Calculated properties

SrCaSc4O8 (space group F-43m), biaxial ε∥ = +0.75%, (110) plane / r²SCANh / theoretical band gap: 5.10 eV
Ba4LaNb3O12 (space group Fmm2) / HSE06 / theoretical band gap: 0.00 eV
4H-tin disulfide, [11-20] axis strained uniaxially by +2% / DD-r²SCANH / theoretical band gap: 2.32 eV; vs measured: unstrained SnS2 (4-layer polytype, P63mc): band gap 2.22 eV (optical absorption)
V2Ni9Cu (space group P4/mmm) / r2SCAN / theoretical band gap: 0.00 eV
cubic antiperovskite Mg3NAs / GAM / theoretical band gap: 0.38 eV
TlBiS2 (thallium bismuth sulfide) (space group R-3m), lattice parameters and atomic positions from r2SCAN+rVV10 / DD-r²SCANH (remark: without spin–orbit coupling, which may invert its bands) / theoretical band gap: 0.92 eV; vs measured: band gap 0.4 eV
YIn2GaN4 (space group P-42m) / RS-DDH / theoretical band gap: 1.66 eV
LuPdAl (space group Pnma), [001] axis strained uniaxially by +1.5% / HISS / theoretical band gap: 0.00 eV
C20H12N2O4Pb (space group P-1) / HSE06 / theoretical band gap: 3.41 eV
C9H11CdCl2NO6 (space group P-1) / HSE06 / theoretical band gap: 4.25 eV
AgAlO2 (silver aluminate) (space group P63/mmc) / TPSS / theoretical band gap: 1.52 eV; vs measured: AgAlO2 (Pna21): band gap 2.95 eV (powder)
CeNiPaS4 (space group P-1) / HSE06 / theoretical band gap: 0.35 eV
Rb5O2Br (space group Cmcm) / HSE06 / theoretical band gap: 1.67 eV
LiCa2AtO6 (space group R-3) / HSE06 / theoretical band gap: 3.11 eV
Ti8Pt (space group I4/mmm) / r²SCAN+D3(BJ)-ATM / theoretical band gap: 0.00 eV
C16H14F3N5O (space group P21) / HSE06 / theoretical band gap: 4.47 eV